First-principles data

Q: What does r²SCAN give for orthorhombic Ti5TaFe6 (space group Cmmm)?
A: The volume magnetization μ0M is 0.085 T and the spin polarisation at the Fermi level is 67 %.

Task: estimate the r²SCAN result for monoclinic Rb2GeO3 (space group P21/c).
Answer: volume 20.0 Å³/atom
As measured, it has a volume of 19.72 Å³/atom (diffraction).

Task: estimate the r²SCAN result for orthorhombic TlCuSbS3 (space group Cmcm).
Answer: Cu–S nearest-neighbor distance 2.26 Å, Sb–S nearest-neighbor distance 2.63 Å and Tl–Cu nearest-neighbor distance 3.25 Å

Q: What does r²SCAN give for AgVOF4 (space group P21/c)?
A: The stiffness matrix element C46 is 3.8 GPa.

Q: What does HSE06+D3(BJ) give for a neutral Hf-site vacancy (next to 6 Te) in trigonal HfZrSe2Te2 (space group P3m1) (48-atom cell, μi = μi(pure element)) (remark: doubtful: it includes the strain energy of another functional's geometry)?
A: The ΔEf is 5.51 eV.

Q: What does PBEsol give for tetragonal PdCu2Si (space group I-4m2)?
A: The formation energy per atom is -0.27 eV/atom.

Task: estimate the r²SCAN result for monoclinic Ho2Al3Si2 (space group C2/m).
Answer: product of resistivity and electron mean free path along the least favourable axis 22.3 ×10⁻¹⁶ Ω m²

Task: estimate the r2SCAN+rVV10 shifted to the HSE06 gap result for monoclinic CsRe3Se4Br2 (space group P21/c).
Answer: computed optical absorption onset relative to Eg 0.28 eV, threshold energy for direct absorption of 10 per micrometer 2.91 eV, optical absorption coefficient for vertical transitions at a wavelength of 589 nm 0.00 per μm and maximum theoretical PV efficiency for a 0.5-micrometer-thick absorber (direct absorption only) 12.9 %

Q: What does HSE06+SOC give for Ag2In2Te3Se (space group C2)?
A: The Seebeck coefficient along the maximum-conductivity direction at zero doping and T = 600 K is -432 μV K⁻¹, the Seebeck coefficient along the maximum-conductivity direction at zero doping and T = 900 K is -292 μV K⁻¹, the S (undoped, second-best conducting axis, 600 K) is -476 μV K⁻¹, the S (undoped, second-best conducting axis, 900 K) is -312 μV K⁻¹, the thermopower S at 600 K (undoped, direction of third-highest electrical conductivity) is -505 μV K⁻¹ and the thermopower S at 900 K (undoped, direction of third-highest electrical conductivity) is -331 μV K⁻¹.

Task: estimate the r²SCAN result for hexagonal ScPO4 (space group P6422).
Answer: in-plane (ab) hole effective mass 5.5 m0 and hole mass parallel to the c-axis 4.4 m0

Task: estimate the r²SCAN result for monoclinic Y4GeAs2Se (space group P2/m).
Answer: stiffness matrix element C46 16.6 GPa

Task: estimate the r²SCAN result for Mg2ZnIn (space group I4/mmm).
Answer: plasma energy ħω_p 8.94 eV, vF,rms 13.4 ×10⁵ m/s, product of electrical resistivity ρ and carrier mean free path λ 8.60 ×10⁻¹⁶ Ω m², ħω_p,min 8.89 eV, largest principal value of ωp 9.02 eV and ρ × λ (best axis) 8.46 ×10⁻¹⁶ Ω m²

Q: What does r²SCAN give for a (001)-oriented monoclinic Pt3Ge2Si2 surface (space group C2/m) (film thickness 10.0 Å)?
A: The average nearest-neighbor distance ⟨dNN⟩ is 2.440 Å, the z_max − z_min of the slab's atomic positions is 8.301 Å and the shortest interatomic distance is 2.389 Å.

Task: estimate the r²SCAN result for cubic Mg6In2N (space group Fm-3m).
Answer: imaginary part of the interband dielectric function at 0.5 eV 107, imaginary part of the interband dielectric function at 0.75 eV 45, imaginary part of the interband dielectric function at 1 eV 23, imaginary part of the interband dielectric function at 1.25 eV 11, imaginary part of the interband dielectric function at 1.5 eV 13 and imaginary part of the interband dielectric function at 2 eV 19

Q: What does r²SCAN give for tetragonal LaRhZnSi2 (space group I-4m2) (remark: metallic, and in good metals electrons carry most of the heat)?
A: The K/G is 1.96, the longitudinal sound velocity vL is 5.50 km/s, the shear sound velocity is 3.03 km/s, the mean sound velocity vm is 3.38 km/s, the θ_Debye is 385 K and the κ_min is 0.94 W m⁻¹ K⁻¹.

Q: What does r2SCAN+rVV10 with HSE06 band edges give for P4/mmm TiAlN2(001) [rock salt (100)] on P-4m2 AlInP2(100) [zincblende (110)] (remark: this method failed a lab check: a barrier's change between two metals on one substrate)?
A: The electron barrier height is 0.87 eV and the hole barrier height is 1.31 eV.